Calculated properties

With HSE06 with spin–orbit coupling, we obtain for holes in GaSnF5 in C2/c a thermopower at 300 K for a doping level of 1e+18 cm⁻³ of 768 uV/K, a thermopower at 300 K for a doping level of 1e+19 cm⁻³ of 570 uV/K, a thermopower at 300 K for a doping level of 1e+20 cm⁻³ of 371 uV/K and a thermopower at 300 K for a doping level of 1e+21 cm⁻³ of 168 uV/K. Calculations on tetragonal Al3AgAs2Se2 in P-4m2, No. 115 with r2SCAN shifted to the HSE06 gap yield a n(0) of 2.62, a clamped-ion dielectric permittivity ε(∞) of 6.86, a refractive index at 589 nm of 2.88, a birefringence in the long-wavelength limit of 0.043, a birefringence at a wavelength of 589 nm of 0.023 and a photon energy hν at the 1 per micron onset of direct absorption of 2.16 eV. With r2SCAN+U, we obtain for monoclinic PtCuAsO6 in C2/c, No. 15 an As quadrupolar coupling magnitude of 31.0 MHz and a highest NQR transition frequency for As of 15.9 MHz. With r²SCAN, we obtain for tetragonal Al4Au3PtCa2 in P-4m2, No. 115 an unscreened intraband plasma energy of 5.10 eV, a lowest of the three principal unscreened plasma energies of 3.31 eV, a lowest plasmon frequency of 11.64 eV, a plasmonic quality factor −ε1/ε2 at 633 nm of 0.98, an opaque-surface solar absorptance α_sol of 28 % and a daylight transmission at 10 nm thickness of 32 %. Calculations on hexagonal SnCoMg2 in P63/mmc, No. 194 (+1% biaxial strain in the (0001) plane) with MVS yield a density of electronic states g(E) within roughly 0.2 eV on either side of the Fermi level of 0.585 states/eV per atom. Calculations on cubic boron nitride (BN) in F-43m, No. 216 (+2% uniaxial strain along [001], other dimensions held) with r2SCAN+D3(BJ) (remark: without LO-TO splitting) yield a highest optical phonon frequency at Γ of 1031 cm⁻¹. In the lab, unstrained BN (zinc blende (cubic), F-43m) shows a highest zone-centre phonon of 1056 cm⁻¹ (Raman scattering). With r²SCAN, we obtain for tetragonal Cr2Sc2Ba3As2O5 in I4/mmm, No. 139 a Ba 5p PDOS per atom integrated over occupied states of 5.9, a barycentre of the filled part of the Ba 5p band referenced to the Fermi energy of -12.75 eV, a Sc 3d PDOS per atom integrated over occupied states of 1.3, a barycentre of the filled part of the Sc 3d band referenced to the Fermi energy of -4.06 eV, a Cr 3d PDOS per atom integrated over occupied states of 4.9 and a barycentre of the filled part of the Cr 3d band referenced to the Fermi energy of -1.76 eV. Calculations on tetragonal Al4Au3Na in P4/mmm, No. 123 with r²SCAN yield a theoretical density of 7.74 g/cm3, a decomposition energy (negative if stable) of 51 meV per atom, a cohesive energy of 3.61 eV/atom and a density of states at the Fermi energy of 0.38 per eV per atom. With r²SCAN, we obtain for tetragonal Cu3HoBa2O6 in P4/mmm, No. 123 a m*_DOS (electrons) of 2.3 mₑ, an electron effective density of states (Nc) at 300 K of 8.9e+19 per cm³, an E(next same-spin CB) − E(lowest CB) of 0.00 eV, an effective mass of holes of 3.1 mₑ, a mdh* of 9.2 mₑ and a valence band effective density of states Nv at 300 K of 7e+20 per cm³. Calculations on trigonal UGaLiBr6 in P-31c, No. 163 with r2SCAN+U yield a mean Bader charge on lithium atoms of 0.92 e, a mean Bader charge on gallium atoms of 0.73 e, a mean Bader charge on uranium atoms of 2.27 e and a mean Bader charge on bromine atoms of -0.65 e. With HSE, we obtain for diffusion of interstitial Fe in trigonal silica (SiO2) in P3221, No. 154 (α-quartz, q = +2, unpaired electrons: 4) a migration barrier Em in the [0 0 1] direction of 0.09 eV. With optB88-vdW, we obtain for the (100) surface of SiS2 in Pna21 (11.7 Å film) a VBM depth below vacuum of 6.51 eV.